With GW (G0W0@PBEsol), we obtain for galena (PbS) (Fm-3m) a calculated VBM–CBM gap of 0.77 eV. Measurements on PbS (Fm-3m) find a band gap of 0.41 eV (powder, diffuse reflectance).
Calculations on Re3SiAs6 (I4/mmm) with HSE06 yield a calculated smallest direct gap of 0.68 eV.